1. monoclinic C12H18BaN8O10 (C2), holes: r2SCAN + SOC thermopower at 900 K for a doping level of 1e+18 cm⁻³ 759 μV/K, thermopower at 900 K for a doping level of 1e+19 cm⁻³ 561 μV/K, thermopower at 900 K for a doping level of 1e+20 cm⁻³ 361 μV/K, thermopower at 900 K for a doping level of 1e+21 cm⁻³ 153 μV/K
2. trigonal SiO2(10-10) on a rhombohedral Sr3V2O8(0001) substrate: r2SCAN+rVV10 shortest interfacial contact distance 1.67 angstrom, interface dipole (ID) 4.90 eV
3. Li2PaNpO6 (R-3): HSE06 computed smallest direct gap 2.98 eV
4. tetragonal MnCrAsO6 (P4_2nm): r2SCAN + SOC m_orb(Cr) for M ∥ c -0.026 μ_B, mL(Cr) with spins along the a direction -0.025 μ_B
5. trigonal Co2Au2O5 (P-3m1): r2SCAN+U D_calc 8.81 g cm⁻³, formation energy ΔEcp relative to the most competing phases 91 meV atom⁻¹, electronic density of states at the Fermi level N(EF) 0.10 per eV per atom
6. tetragonal Mg5TeSe4(112) (I4/mmm): r2SCAN specific surface energy 0.37 J m⁻²
7. trigonal MgZnNiF6 (P-31c): r2SCAN+U and HSE06 ε_inf 2.25, phonon contribution to the static permittivity 3.59, real part of the refractive index 1.50, optical anisotropy Δn 0.018, below-bandgap Fresnel reflectance 0.040, αel 6.90 Å³ per formula unit
8. Sc3Pd4Si4 (Immm): r2SCAN distance between the nearest palladium and silicon atoms 2.41 angstrom, distance between the nearest scandium and silicon atoms 2.83 angstrom
9. TmFeO3 (Pnma), on the r2SCAN+U structure: HSE06 (remark: on the structure from r²SCAN+U, of the electrons alone, at long wavelengths) real part of the refractive index 2.22, optical anisotropy Δn 0.0598
10. beta-Mn-type Mo3Al2C, tungsten incorporated on the molybdenum sublattice (WMo), 1 of 12 replaced: r2SCAN substitution energy 0.29 eV
11. hexagonal titanium monosulphide (P-6m2): PET-OMat-S (machine-learned potential) mean atomic volume 14.9 Å³ per atom; vs experimental value: TiS (R-3m): volume = 14.86 Å³/atom (diffraction)
12. Cd2GeAs4 (Pnma): r2SCAN bulk modulus 50 GPa
13. trigonal CaScOsO6 (P-31c): HSE06 largest magnitude of the magnetisation integrated over one Os-centred atomic sphere 0.45 μ_B
14. spinel Lu2CdSe4, at T = 600 K: r2SCAN+rVV10 ω at 50% κph accumulation (100 nm grains) 33 cm⁻¹, ω at 90% κph accumulation (100 nm grains) 95 cm⁻¹
15. monoclinic Mn3Fe3Co2 (P2_1/m), 2:2 superlattice: PBEsol (remark: doubtful: the average over energy may be far from the value at the Fermi level itself, and can even change the other way) N(E) within ~0.4 eV of EF 1.192 states/eV per atom
16. rhombohedral In2MoWN6 (R3): PBEsol+DMFT computed electronic band gap 1.69 eV